Calculated properties

We ran RPA@r²SCAN on WCo2Cu (I4/mmm) (remark: doubtful: it includes the strain energy of another functional's geometry) and found that its formation energy per atom is 0.15 eV atom⁻¹.

When KErSnBr6 (P312) is calculated with r²SCAN+rVV10 shifted to the HSE06 gap (remark: 4f levels left out), the optical absorption edge at 1 μm⁻¹ (direct transitions only) is 4.28 eV, the calculated onset–gap separation (E_onset − E_gap) is 0.01 eV, the optical absorption edge at 10 μm⁻¹ (direct transitions only) is 4.37 eV, the 589 nm absorption coefficient due to k-conserving transitions is 0.00 per μm and the photovoltaic efficiency limit of a 0.5 μm film from direct optical transitions is 0.0 %.

We ran r²SCAN+rVV10 on NaLi2Mg6Ga3Te12 (Pmn2_1) and found that its theoretical density is 4.12 g/cm^3, its energy relative to the most stable decomposition products is 18 meV/atom and its atomization energy per atom is 3.12 eV atom⁻¹.

We ran r2SCAN meta-GGA on Sr3P4O13 (P-1) and found that its c_v at 298 K is 0.557 kJ/(kg K).

When GdRu2 (Fd-3m) (at the lattice parameters of GdFe2) is calculated with r2SCAN meta-GGA, the magnetic moment per atom is 0.08 μ_B/atom. Experimentally, unstrained GdRu2 (MgZn2 type, P63/mmc) has a saturation moment per atom of 2.1 μB (0 K).

When n-type conduction in bismuth(III) carbonate (Bi2(CO3)3) (I2_13) is calculated with r²SCAN+SOC, the Seebeck coefficient S at T = 600 K and doping concentration 1e+18 cm⁻³ is -717 μV/K, the Seebeck coefficient S at T = 600 K and doping concentration 1e+19 cm⁻³ is -518 μV/K, the Seebeck coefficient S at T = 600 K and doping concentration 1e+20 cm⁻³ is -321 μV/K and the Seebeck coefficient S at T = 600 K and doping concentration 1e+21 cm⁻³ is -132 μV/K.

When aluminum replacing zinc (AlZn) in MgZnSe2 (Pna2_1) is calculated with HSE06 hybrid DFT, the trap level E_t − E_v (+/0) is 3.08 eV and the trap depth E_c − E_t (+/0) is 0.04 eV.

We ran r²SCAN+rVV10 on monoclinic Sr2B2O5(001) with a tetragonal Ba4As2O(001) overlayer and found that its work of separation per unit area is 1.01 J m⁻², its shortest distance across the interface is 2.56 Å and its interfacial dipole is 0.501 eV.

We ran PET-MAD-S 1.6 (machine-learned potential) on K3NaN4I2 (Cm) and found that its min. optical phonon freq. at Γ (imag. as negative) is 35.49 cm^-1.

When Bi4O5S (Cc) is calculated with r²SCAN+rVV10, the cell volume per atom is 17.3 Å³/atom.

We ran HSE06 hybrid DFT on the oxygen–yttrium complex (OF–YCa) in alpha-calcium fluoride and found that its binding energy of the complex (O_F× + Y_Ca• -> (O_F–Y_Ca)•, positive = bound) is 0.08 eV and its binding energy of the complex (O_F′ + Y_Ca• -> (O_F–Y_Ca)×, positive = bound) is 1.12 eV.

When calcium gallate (CaGa2O4) (Pna2_1) is calculated with r²SCAN0, the cell volume per atom is 12.8 Å³/atom. Measurements on it find a volume of 12.69 Å³/atom (diffraction).